Within DFT-PBEsol, NbRh2Al [P4/mmm] (remark: without LO-TO splitting) is found to have a highest-frequency Γ mode without LO–TO splitting of 341 cm^-1.

tetragonal SnTlMn [I4mm] was studied in DFT (LDA) (remark: without LO-TO splitting), where its highest-frequency Γ mode without LO–TO splitting equals 151 cm^-1.

Within DFT-r2SCAN, monoclinic CaNb2O21P6 [C2/m] (remark: without LO-TO splitting) is found to have a highest-frequency Γ mode without LO–TO splitting of 1324 cm^-1.

Within DFT-r2SCAN, monoclinic Li2AlO4B [P2_1/c] (remark: without LO-TO splitting) is found to have a highest-frequency Γ mode without LO–TO splitting of 1431 cm^-1.

cubic AlPtCuTi [F-43m] was studied in DFT-PBEsol (remark: without LO-TO splitting), where its highest-frequency Γ mode without LO–TO splitting equals 286 cm^-1.

coloradoite (mercury telluride) (-3% biaxial strain in the (001) plane) was studied in DFT-r2SCAN (remark: without LO-TO splitting), where its highest-frequency Γ mode without LO–TO splitting equals 111 cm^-1. Measurements on HgTe (zinc blende, F-43m) find a highest zone-centre phonon of 116 cm⁻¹ (film, 1.5 K, resonant Raman scattering).

A15 V3Pt [Pm-3n] was studied in DFT-PBEsol (remark: without LO-TO splitting), where its highest-frequency Γ mode without LO–TO splitting equals 294 cm^-1.

tetragonal SnCd3Se4 [I-42m] (+1% uniaxial strain along [100]) was studied in MACE-MPA-0 (machine-learned potential) (remark: without LO-TO splitting), where its highest-frequency Γ mode without LO–TO splitting equals 152 cm^-1.

Within DFT-HSE06, ScPtPdZn [I-4m2] (remark: without LO-TO splitting) is found to have a highest-frequency Γ mode without LO–TO splitting of 261 cm^-1.

monoclinic GaSrBaGeN [P2_1/m] was studied in r2SCAN+rVV10 (remark: without LO-TO splitting), where its highest-frequency Γ mode without LO–TO splitting equals 603 cm^-1.

orthorhombic Al4NiRhRu2 [Pmm2] was studied in MACE-MPA-0 (machine-learned potential) (remark: without LO-TO splitting), where its highest-frequency Γ mode without LO–TO splitting equals 366 cm^-1.

Within r2SCAN+rVV10, monoclinic Sb2O2S [P2_1/m] (remark: has imaginary modes; without LO-TO splitting) is found to have a highest-frequency Γ mode without LO–TO splitting of 619 cm^-1.